Q: What does r²SCAN give for YMgRh4In2 [P4/mmm]?
A: The vibrational free energy (50 K) is 29 meV/atom, the vibrational free energy (100 K) is 25 meV/atom, the vibrational free energy (200 K) is 6 meV/atom, the vibrational free energy (298 K) is -24 meV/atom, the vibrational free energy (600 K) is -160 meV/atom and the vibrational free energy (1000 K) is -400 meV/atom.

Q: What does r2SCAN+rVV10 give for Hf(10-11) (P6₃/mmc) on SrSnO₃(001) (Pnma)?
A: The shortest distance across is 1.98 Å and the interface dipole is 0.472 eV.

Q: What does r2SCAN+rVV10 give for HfRu(100) (Pm-3m) on MgO(100) (Fm-3m)?
A: The shortest distance across is 2.36 Å and the interface dipole is 1.34 eV.

Q: What does r²SCAN give for Ti₅Al₂C₂N [R-3m]?
A: The resistivity times mean free path along worst axis is 46.0 ×10⁻¹⁶ Ω m².

Task: estimate the BEEF-vdW result for YPb₂ [Cmcm].
Answer: volume 29.5 Å³/atom
In the lab, it shows a volume of 27.77 Å³/atom (diffraction).

Task: estimate the r²SCAN result for NbCuIn2 [P4/mmm].
Answer: nearest neighbours (Cu–In) 2.92 Å and nearest neighbours (Nb–In) 2.92 Å

Q: What does r²SCAN give for MoCr₃Rh₄ [I4/mmm]?
A: The field gradient Vzz (Rh) is 2.48 ×10²¹ V/m² and the field gradient's asymmetry (Rh) is 0.14.

Q: What does r²SCAN give for ScRu₂Ga [P4/mmm]?
A: The resistivity times mean free path along worst axis is 9.49 ×10⁻¹⁶ Ω m².

Q: What does rev-vdW-DF2 give for AsTe [Cmcm]?
A: The density of states within about 0.2 eV of the Fermi level is 0.482 states/eV per atom.

Task: estimate the r²SCAN result for YGe [Cmcm].
Answer: elastic constant (C44) 70.0 GPa, elastic constant (C55) 76.3 GPa and elastic constant (C66) 60.6 GPa

Task: estimate the r2SCAN+rVV10 with HSE06 band edges result for R3m InSe(0001) on Pnma YAlO3(110).
Answer: valence offset (film less substrate) 2.13 eV and conduction offset (film less substrate) -4.10 eV

Q: What does r2SCAN+rVV10 give for ZrSnTe₄ [Cmc2₁]?
A: The bulk modulus is 26 GPa.